Calculated properties

r²SCAN gives rhombohedral Cu27Pb2Sn24Sb4 [R-3m] a K0 of 83 GPa. GGA-PBEsol predicts that tetragonal HfTi3Ge2 [I4mm] has a K0 of 137 GPa. r²SCAN+rVV10 predicts that orthorhombic Sr2GeSi [Amm2] has a K0 of 46 GPa. r²SCAN0 gives orthorhombic perovskite NaOsO3 a K0 of 181 GPa. When NaOsO3 (Pnma) is measured, the bulk modulus is 152 GPa (orthorhombic perovskite, synchrotron XRD compression to 41 GPa). r²SCAN gives tetragonal Ti2Ir5Ga [P4/mmm] a K0 of 282 GPa. r²SCAN predicts that tetragonal Ti2FePtSb2 [I-42d] has a K0 of 154 GPa. r²SCAN predicts that monoclinic Hf6N5 [C2/m] has a K0 of 250 GPa. GGA-PBEsol gives tetragonal ZrCdMg2 [P4/mmm] (remark: doubtful: differences from other cells or methods may come from unequal k-meshes, smearings or other settings) a K0 of 68 GPa. SevenNet-l3i5 (machine-learned potential) gives orthorhombic MnCo2Pb3 [Cmmm] a K0 of 87 GPa. GGA-PBEsol gives tetragonal WTiSi4 [P4/nmm] a K0 of 186 GPa. GGA-PBEsol predicts that triclinic CuHgInTe2S [P1] has a K0 of 53 GPa. r²SCAN gives Ba3Sc2O6 [I4/mmm] a K0 of 102 GPa. r²SCAN+rVV10 predicts that orthorhombic PbSnS2 [Pmc2_1] has a K0 of 37 GPa. GGA-PBEsol gives tetragonal Ca2IrH5 [I4mm] a K0 of 55 GPa. PET-OMAD-S (machine-learned potential) predicts that rhombohedral LaSc2AlN4 [R3m] has a K0 of 175 GPa. r²SCAN+rVV10 gives orthorhombic La3RuTe [Pnma] a K0 of 42 GPa. r²SCAN+U predicts that trigonal Ba3NiGe2O8 [P-3m1] has a K0 of 98 GPa. PET-OMat-S (machine-learned potential) gives ZnCd4SSe4 [Imm2] a K0 of 48 GPa. r²SCAN+rVV10 gives magnesite (magnesium carbonate) [R-3c] a K0 of 122 GPa. Measurements on it find a bulk modulus of 114 GPa (Voigt-Reuss-Hill average of ultrasonic constants). r²SCAN+rVV10 predicts that polylithionite-1M (KLi2AlSi4O10F2) [C2] has a K0 of 68 GPa. r²SCAN predicts that tetragonal CaCu2Au4 [I4/mmm] has a K0 of 114 GPa. r²SCAN gives tetragonal CaLa2Mg3 [P4/mmm] a K0 of 31 GPa. r²SCAN gives rhombohedral Ba2Ca5 [R-3m] a K0 of 14 GPa. r²SCAN predicts that hexagonal Ti4GaSnC2 [P-6m2] has a K0 of 149 GPa.